Calculations on W$_2$Mo$_2$Si$_6$GeC$_9$ (No. 160) (middle pair) with r²SCAN yield a density of states N(E) averaged over approximately E$_F$ ± 0.4 eV of 0.320 states/eV per atom. Calculations on a neutral Y vacancy (V$_{\mathrm{Y}}$) (site 2 of 3) in Y$_5$Zr$_3$N$_8$ (No. 166) (32-atom cell) with r2SCAN+D3(BJ)-ATM yield a density of states N(E) averaged over approximately E$_F$ ± 0.4 eV of 0.131 states/eV per atom. Calculations on FeO (No. 63) with LDA yield a density of states N(E) averaged over approximately E$_F$ ± 0.4 eV of 0.718 states/eV per atom and a largest single-site spin moment (m$_{max}$) of 3.471 μ_B. Measurements on FeO (Fm-3m) find an ordered moment of 4.03 μB (for Fe, for the composition Fe₀.₉₉O, at 8 K, by neutron diffraction, on a powder). With GGA-PBEsol, we obtain for Ru$_6$Co$_4$CuNi (No. 156) (1 + 1 superlattice) a density of states N(E) averaged over approximately E$_F$ ± 0.4 eV of 0.952 states/eV per atom, a spin polarization near the Fermi level of -25.28 % and a largest single-site spin moment (m$_{max}$) of 1.756 μ_B. Calculations on Rh4As4Te3S (Cm) with HSE yield a density of states N(E) averaged over approximately E$_F$ ± 0.4 eV of 0.044 states/eV per atom. Calculations on VMoB$_2$ (No. 8) with GGA-PBEsol yield a density of states N(E) averaged over approximately E$_F$ ± 0.4 eV of 0.446 states/eV per atom and a ΔE relative to the Amm2 configuration of 12.95 meV per atom. With r²SCAN, we obtain for a neutral Mo-on-Ta antisite (Mo$_{\mathrm{Ta}}$) in TaNbMo$_4$P$_6$ (No. 187) (48-atom cell) a density of states N(E) averaged over approximately E$_F$ ± 0.4 eV of 0.418 states/eV per atom. With HSE, we obtain for a neutral Te vacancy (5-fold site) in CaLa6Te8 (I4/mmm) (30-atom cell) a density of states N(E) averaged over approximately E$_F$ ± 0.4 eV of 0.390 states/eV per atom.